DFT results

Crystal; Space group; Case; measured; Theory; Volume [Å3/atom]
N5 Nb1 Ti4; #12; -; -; r2SCAN; 10
Ga2 S3; #109; ε_[001] = -2%, uniaxial; unstrained Ga2 S3 (Cc): volume = 21.34 Å³/atom (294 K, diffraction); PET-OMat-S+D3(BJ) (machine-learned potential); 24
Na6Mn2V4O15; P2/c; -; -; r2SCAN+U; 13
Ba3Sr; Immm; -; -; r2SCAN; 64
Ni1 Sb1 Se4; #12; at 1 GPa; -; rVV10; 23
As1 Cd1 Ga1 O1; #160; -; -; MACE-MPA-0 (machine-learned potential); 20
Ca3 O6 Sc2; #139; -; -; HSE06; 14
VRh3; Pm-3m; -; volume = 13.55 Å³/atom (diffraction); r2SCAN; 13
C₁₃H₁₃BrCuN₂O₂; #2; -; -; r2SCAN+rVV10; 10
AsNS2F6; C2/m; at 2 GPa; -; vdW-DF3-opt1; 14
Ba1 O8 Si1 V2; #164; -; -; CHGNet 0.3.0 (machine-learned potential); 15
C₁₆H₁₂K₂O₆; #14; -; -; r2SCAN+rVV10; 10
In2 Y2 Zn1; #38; -; -; r2SCAN; 24
OsOCl2; Immm; -; -; r2SCAN+D3(BJ); 18